According to r2SCAN+rVV10, boron thiophosphate (space group P222, no. 16) has a cell volume per atom of 21.2 Å^3/atom. Experimentally, BPS4 (I222) has a volume of 22.15 Å³/atom (diffraction).

According to r²SCAN, KNaZrF$_{6}$ (space group P$\bar{3}$1c, no. 163) has a cell volume per atom of 17.6 Å^3/atom.

At the r2SCAN+rVV10 level, TeSeO (space group P2$_{1}$/m, no. 11) shows a cell volume per atom of 20.6 Å^3/atom.

At the r²SCAN level, MnP-type tungsten phosphide (space group Pnma, no. 62) shows a cell volume per atom of 14.5 Å^3/atom. Experimentally, it has a volume of 14.39 Å³/atom (diffraction).